According to r²SCAN, LiLaMn5Ge4 (lithium lanthanum manganese germanide) (Cmmm, no. 65) has a volume of 18.3 Å^3/atom.

At the r²SCAN+U level, CrVCl4 (C2/c) shows a volume of 23.2 Å^3/atom.

According to r²SCAN+rVV10, EuCuScTe3 (europium copper scandium telluride) (Cmcm, no. 63) has a volume of 26.8 Å^3/atom.

According to r²SCAN+U, AgVF7 (P-1) has a volume of 15.0 Å^3/atom.

At the EAM (force field) level, Pt (10 GPa) shows a volume of 14.6 Å^3/atom. Measurements on Pt (Fm-3m) at ambient pressure find a volume of 15.09 Å³/atom (diffraction).

According to r²SCAN+rVV10, α-Al2O3 (R-3c, no. 167) has a volume of 8.5 Å^3/atom. Measurements on Al2O3 (R-3c) find a volume of 8.50 Å³/atom (diffraction).

According to GGA-PBE, MoN2 (molybdenum nitride) (P63/mmc, no. 194) has a volume of 9.6 Å^3/atom.

At the GGA-PBEsol level, B1 CaSe (6 GPa) shows a volume of 23.1 Å^3/atom.